DFT results

Si2CSn (Pmm2); GGA-PBEsol; average DOS within approximately ±0.2 eV of the Fermi level 0.256 states/eV per atom; average Fermi velocity 8.560 10⁵ m/s
AtO3H (P212121); r²SCAN+D4; E_f -0.58 eV atom⁻¹
Nd2SbTe (P4/mmm); r²SCAN+rVV10; ρ_calc 6.96 g/cm3; energy relative to competing phases 7 meV/atom; total density of states (TDOS) at EF 0.36 per eV per atom
omega-titanium, pressurized to 8 GPa; GFN1-xTB (tight binding); lowest optical-branch frequency at the BZ center (negative for an imaginary mode) -77.00 cm-1
ordered Mg0.5Cd0.25Zn0.25O (P4mm); PW91 (remark: without LO-TO splitting); highest-frequency Γ mode without LO–TO splitting 555 cm-1
SnCu4Zr (F-43m); GGA-PBE; E_f -0.07 eV atom⁻¹
D022 titanium trialuminide (I4/mmm), +1.6% uniaxial deformation along [001]; EAM (force field) (remark: doubtful: it relaxed to a cell whose proportions differ from the given one's by over 8%); lowest optical-branch frequency at the BZ center (negative for an imaginary mode) 217.2 cm-1
C15 HfW2 (Fd-3m); GGA-PBEsol; electron-phonon resistivity at 300 K 11.1 μΩ-cm
Hf3Ba4PoO12 (P4/mbm); a calculation of effective masses (r²SCAN on HSE06's structure, without spin-orbit coupling); r2SCAN-calculated average mh* 0.24 m0; electron effective mass for density of states calculations 1.35 m0; m*e along the lightest axis 0.36 m0; m*e along the heaviest axis 12.5 m0; vertical energy gap from the conduction band edge to the next band up 0.02 eV; hole density-of-states effective mass 0.45 m0
magnesium germanium nitride (P21/c), (010) in-plane biaxial strain of +2%, no out-of-plane cell relaxation; HSE; calculated Eg 3.46 eV; vs experimental value: MgGeN2 (Pna21): band gap 4.28 eV (film, optical transmittance)
AuRbSe (Cmcm); r²SCAN+rVV10; ρ_calc 6.40 g/cm3; energy relative to competing phases -43 meV/atom; cohesion energy 3.26 eV atom⁻¹
Na7H2P3O12 (Pmn21); GGA-PBEsol; ρ_calc 2.35 g/cm3
potassium hexafluoroantimonate (P-31c); r²SCAN; magnetic moment per atom 0.00 μ_B/atom
I6BrCl (P-1); HSE; calculated minimum direct band gap 1.85 eV
CaCN2 (R-3m); r²SCAN; calculated lowest direct bandgap 4.824 eV
α-beryllium oxide; PW91; CBM effective mass 0.60 m0
BiCa4Te2I (Cmmm); r²SCAN+rVV10; magnetic moment per atom 0.00 μ_B/atom
Mn3KO6 (C2/m); r²SCAN (remark: the magnetic order is undecided); maximum local magnetic moment 3.15 μ_B; magnetisation μ0M 0.00 T; E(lowest non-FM order) − E(FM) -17 meV per magnetic atom
Ni2HfGa (Fm-3m); r²SCAN; ρ_calc 11.11 g/cm3; cohesion energy 5.18 eV atom⁻¹; total density of states (TDOS) at EF 0.68 per eV per atom
CaSiO2(OH)2 (Fdd2); r²SCAN+rVV10; E_f -2.39 eV atom⁻¹
AlFeMn2 (P4mm), double counting: fixed, kelvin: 600; PBEsol+DMFT at 600 K with a fixed double counting; relative DMFT spectral weight of the magnetic ions at the poorer gap edge (taken as 0 for no gap or a gap set by a wide band) 0.0 %
Ca2TlSbTe4 (Cmmm); r²SCAN+rVV10 (remark: without LO-TO splitting); highest-frequency Γ mode without LO–TO splitting 195 cm-1
CsLiPtSe3 (C2/m); vdW-DF-cx; E_f -0.76 eV atom⁻¹
ScNaS2 (R-3m); GGA-PBEsol; calculated Eg 1.55 eV
GaBP2 (P3m1), (11-20)-oriented surface, t_film = 7.0 Å; SCAN (remark: doubtful: it includes the strain energy of another functional's geometry); surface energy σ 0.55 J m⁻²
V2Cr3Li3S8 (P-3m1); r²SCAN; maximum local magnetic moment 2.73 μ_B; magnetisation μ0M 0.42 T; E(lowest non-FM order) − E(FM) -99 meV per magnetic atom
Cu2AlPt (I-4m2); r²SCAN; Debye temperature from elastic constants 318.4 K
VTiSi4 (F222), (110)-oriented surface, t_film = 8.1 Å; AM05 (remark: doubtful: it includes the strain energy of another functional's geometry); surface energy σ 2.76 J m⁻²
Mo5SiB2 (I4/mcm); GGA-PBE; E_f -0.41 eV atom⁻¹
HS5O7N2 (P-1); r²SCAN+D4; ρ_calc 2.31 g/cm3; energy relative to competing phases 134 meV/atom
PdPtFe2 (Pmmm); GGA-PBE (remark: doubtful: it includes the strain energy of another functional's geometry); E_f -0.13 eV atom⁻¹
Pb2NH (R-3m); GGA-PBEsol; volume per atom 16.8 A^3/atom